crystal, space group, case, method, result, experiment
InGa2P2As, I-4m2, at 0.5 GPa, SCAN, calculated lowest direct bandgap 1.061 eV, -
KInBr3, "R3, #146", -, TASK, calculated lowest direct bandgap 2.925 eV, -
Cs4RbCuO2Te, "P4/mmm, #123", -, HISS, calculated lowest direct bandgap 2.471 eV, -
CuAgPO3, Pc, -, GW (G0W0 from r2SCAN), calculated lowest direct bandgap 2.035 eV, -
In2S3, R-3c, +0.5% biaxial strain in the (10-10) plane, HSE06 hybrid DFT, calculated lowest direct bandgap 1.623 eV; strain energy 0.403 meV atom⁻¹; mean in-plane stress (negative in compression) 0.585 GPa, "unstrained In2S3 (β, I41/amd): smallest direct gap 2.03 eV (300 K, optical)"
Hf2N2Se, Immm, on the lattice of Hf2N2S, HSE06 hybrid DFT, calculated lowest direct bandgap 2.945 eV, -
Li2SnSSe2, Imm2, -, LC-ωPBE, calculated lowest direct bandgap 6.772 eV; polycrystalline shear modulus in the Voigt-Reuss-Hill approximation 14.57 GPa; modulus of elasticity (Hill average) 38.34 GPa; polycrystalline Poisson's ratio ν (Hill average) 0.316; longitudinal wave velocity of the polycrystalline aggregate 3.776 km/s; transverse acoustic velocity vT in polycrystalline form 1.958 km/s, -
AlB4N5, "I-4m2, #119", -1.5% (001) biaxial strain, GFN1-xTB (tight binding), calculated lowest direct bandgap 2.035 eV, -
ordered PbS0.25Se0.25Te0.5, "Cm, #8", "(010) surface plane, thickness t = 8.8 Å", DFT (PBEsol), calculated lowest direct bandgap 0.896 eV, -
ZrSn2S4Se2, "P3m1, #156", P = 3 GPa, rVV10, calculated lowest direct bandgap 1.029 eV, -
chalcopyrite LiGaSe2, -, -, DFT-LDA, calculated lowest direct bandgap 2.121 eV, "band gap 3.4 eV (powder, optical band gap)"
Ba2SnTiO6, Fm-3m, "-4.5% uniaxial strain along [110], other dimensions held", DFT (PBEsol), calculated lowest direct bandgap 3.165 eV, -
CaGeS2, "Pm, #6", at the lattice parameters of CaGeSe2, evGW0@PBEsol, calculated lowest direct bandgap 1.381 eV, -
P2OS2, C2/m, -, DD-PBE0, calculated lowest direct bandgap 1.895 eV, -
ordered Mg0.2Zn0.8S0.2Se0.8, "I-4m2, #119", uniaxial [001] strain of +1%, HSE06 hybrid DFT, "calculated lowest direct bandgap 2.656 eV; strain energy 0.349 meV atom⁻¹; uniaxial stress (+ tensile, − compressive) 0.491 GPa", -
C3H5N3O8, "Cmc2_1, #36", -, revPBE0, calculated lowest direct bandgap 6.451 eV, -